Calculated properties

K$_3$MgNi$_2$F$_9$ (potassium magnesium nickel fluoride) in P$\bar{3}$m1 / r2SCAN+U / energy above the convex hull 2 meV atom⁻¹ / ρ$_{calc}$ 3.71 g/cm^3
BaAg$_2$ZnF$_8$ (barium silver zinc fluoride) in P$\bar{1}$, at a temperature of 300 K / r2SCAN meta-GGA / lattice thermal conductivity (κ$_l$) along [100] 1.8 W/m·K / κ$_L$,b 2.2 W/m·K / c-axis lattice thermal conductivity 1.5 W/m·K
Ag$_5$ScF$_8$ (silver scandium fluoride) in C2, holes / HSE06+SOC (remark: The holes are so heavy that they may hop rather than move in bands, which the calculation assumes) / peak thermoelectric power factor per relaxation time at 300 K 3.7 ×10¹⁰ W/(m K² s) / peak thermoelectric power factor per relaxation time at 600 K 3.7 ×10¹⁰ W/(m K² s) / peak thermoelectric power factor per relaxation time at 900 K 3.6 ×10¹⁰ W/(m K² s)
MgAu$_2$F$_8$ (magnesium gold fluoride) in I422 / AK13 / onset energy of strong light absorption (abs. coeff. 10/μm) 4.622 eV / R(589 nm) 7.378 % / optical constant n at 589 nm 1.746 / optical extinction coefficient at a wavelength of 589 nm 0.000 / optical constant n at 193 nm 1.052 / optical extinction coefficient at a wavelength of 193 nm 1.324
intermetallic V$_5$WRh$_2$ in Amm2 / r2SCAN meta-GGA / magnetic moment per atom 0.11 μB per atom
hexagonal Co$_2$Ge / r2SCAN meta-GGA / average Bader volume of Co 10.8 Å^3 / average Bader volume of Ge 12.9 Å^3
C$_{12}$H$_{14}$Cl$_4$N$_2$O$_2$U in P$\bar{1}$ / r2SCAN+rVV10 / compression modulus 17 GPa
ordered Ge$_{0.5}$Si$_{4.5}$C in Pmm2, +2.4% [100] uniaxial strain / GFN1-xTB (tight binding) / strain energy 5.022 meV atom⁻¹ / uniaxial normal stress (compression negative) 3.719 GPa
Al2CO in R-3m, +1% biaxial strain in the (11-20) plane / MACE-MPA-0 (machine-learned potential) / lowest ω$_{opt}$(Γ) (< 0 if imaginary) 126.0 cm^-1
PON in P1 / r2SCAN meta-GGA / inverse volume compressibility 52.9 GPa [observed: PON (alloy, I-42d): bulk modulus = 71 GPa (X-ray diffraction in a diamond anvil cell to 48 GPa)]
ordered Hf$_{0.5}$Ti$_{0.5}$Si in P2$_1$/m / HSE06 hybrid DFT / theoretical band gap including spin-orbit coupling 0.00 eV
Ba4SrFe3O12 in Im-3m / r2SCAN+U / magnetic moment per atom 0.55 μB per atom
V$_2$C (vanadium carbide) in P$\bar{3}$m1, neutral missing vanadium atom (Va$_\text{V}$), under vanadium-rich conditions / r2SCAN meta-GGA / formation energy without structural relaxation 5.18 eV / change in total magnetic moment 0.0 Bohr magnetons
P63/mmc Zr(10-11) on Cmc21 BaMgF4(010) / r2SCAN+rVV10 / minimum atom–atom distance between film and substrate 2.21 Å / dipole potential step across the interface 1.40 eV
intermetallic Y$_2$AgZn$_3$Al$_4$ in P$\bar{4}$m2 / r2SCAN meta-GGA / C$_{abs}$/V of a small sphere in water (400–700 nm) 13 μm²/μm³ / C$_{abs}$/V of a small sphere in water (700–1350 nm) 5.7 μm²/μm³
MgCrO4 in Cmcm, Mg vacancy, in equilibrium with the phases into which the crystal would decompose / r2SCAN with HSE06 band edges (remark: further charges may be stable) / defect formation energy at mid-gap 4.15 eV
C$_4$H$_{11}$N$_2$O$_6$P in P2$_1$ / r2SCAN+rVV10 shifted to the HSE06 gap / RI (589 nm, ⊥ bc plane) 1.54 / refractive index along the b axis at 589 nm 1.58 / refractive index along the c axis at 589 nm 1.59
MgCd$_2$ZnTe$_4$ (magnesium cadmium zinc telluride) in I$\bar{4}$, Al substituting for Mg (Al$_\text{Mg}$), at the chemical potential limit most favorable to the defect / r2SCAN+rVV10 with HSE06 band edges / defect formation energy of the +1 charge state for E$_F$ at the valence band edge -1.11 eV / defect formation energy of the 0 charge state for E$_F$ at the valence band edge 1.01 eV / defect formation energy of the -1 charge state for E$_F$ at the valence band edge 3.50 eV
Sc$_2$TiCo$_5$Si$_2$ (scandium titanium cobalt silicide) in P4/mbm / r2SCAN meta-GGA / 3d orbital population per Sc atom (occupied states) 1.9 / occupied Sc 3d band centre relative to E$_F$ -2.17 eV / 3d orbital population per Ti atom (occupied states) 2.9 / occupied Ti 3d band centre relative to E$_F$ -1.97 eV / 3d orbital population per Co atom (occupied states) 7.9 / occupied Co 3d band centre relative to E$_F$ -2.09 eV
ZrTa$_2$N (zirconium tantalum nitride) in P4/nmm / r2SCAN meta-GGA / atomic volume 15.4 Å^3/atom
La2Ni12P7 in P-6 / r2SCAN meta-GGA / N_5d(E$_F$) of La in states/(eV·La atom) 0.38 / N_4f(E$_F$) of La in states/(eV·La atom) 0.050 / N_3d(E$_F$) of Ni in states/(eV·Ni atom) 0.50 / N_3p(E$_F$) of P in states/(eV·P atom) 0.26
CaCu5-type Cu$_5$Y / r2SCAN meta-GGA / mean on-site interatomic force constant (IFC) for Y 90 N/m / mean on-site interatomic force constant (IFC) for Cu 110 N/m
RuBr$_3$Cl in Cmcm / r2SCAN+rVV10 / b-axis electron effective mass 2.7 mₑ / electron m* (∥ c) 6.5 mₑ / electron effective mass along the a axis 12 mₑ
glassy SiYPO$_x$ (Si:Y:P = 66:23:11) / r2SCAN+rVV10 (remark: a learned potential made the glass) / vibrational specific heat (harmonic, T = 100 K) 0.243 J/g·K / vibrational specific heat (harmonic, T = 150 K) 0.371 J/g·K / vibrational specific heat (harmonic, T = 200 K) 0.474 J/g·K / vibrational specific heat (harmonic, T = 250 K) 0.559 J/g·K / vibrational specific heat (harmonic, T = 300 K) 0.629 J/g·K / vibrational specific heat (harmonic, T = 400 K) 0.734 J/g·K